- CaAg10Al2 (Fmmm): DFT (r2SCAN) volume 18.4 A^3/atom
- AlNaS2 (I-42d): HSE06+D3 volume 21.3 A^3/atom
- La4PdPt3Si4 (Cc): DFT (r2SCAN) volume 22.3 A^3/atom
- Sr2AgAl (Amm2): DFT (PBEsol) volume 31.5 A^3/atom
- Co4NbMn (F-43m), superlattice with 1/1 periodicity: DFT (r2SCAN) volume 12.4 A^3/atom
- Pt3Y4Nd3 (P63mc): DFT (r2SCAN) volume 28.1 A^3/atom
- PaTmPb2S6 (R3): r²SCAN+rVV10 volume 26.4 A^3/atom
- FeY2O4 (I4/mmm), P = 2 GPa: DFT (r2SCAN) volume 12.0 A^3/atom
- Bi2Te2S (C2/m): rev-vdW-DF2 volume 31.7 A^3/atom; vs measured: Bi2Te2S (R-3m): volume 32.48 Å³/atom (diffraction)
- tetragonal pentamolybdenum trisilicide (I4/mcm), uniaxially strained by -0.75% along [110]: PET-OMat-S (machine-learned potential) volume 14.3 A^3/atom; vs measured: unstrained Mo5Si3 (I4/mcm): volume 14.17 Å³/atom (diffraction)
- PtHf (P21/m): vdW-DF2 volume 20.3 A^3/atom; vs measured: PtHf (Pm-3m): volume 16.85 Å³/atom (diffraction)
- ScLi2IO6 (R3): DFT (r2SCAN) volume 10.4 A^3/atom
- Al4NP2Sb (P-4m2): DFT (r2SCAN) volume 19.1 A^3/atom
- ZrRuRhPt (Pmmm): DFT (r2SCAN) volume 15.5 A^3/atom
- AuPt2Sc3 (P4/mmm): DFT (r2SCAN) volume 18.3 A^3/atom
- Re3Tl2Cl18 (P1): r²SCAN+rVV10 volume 25.8 A^3/atom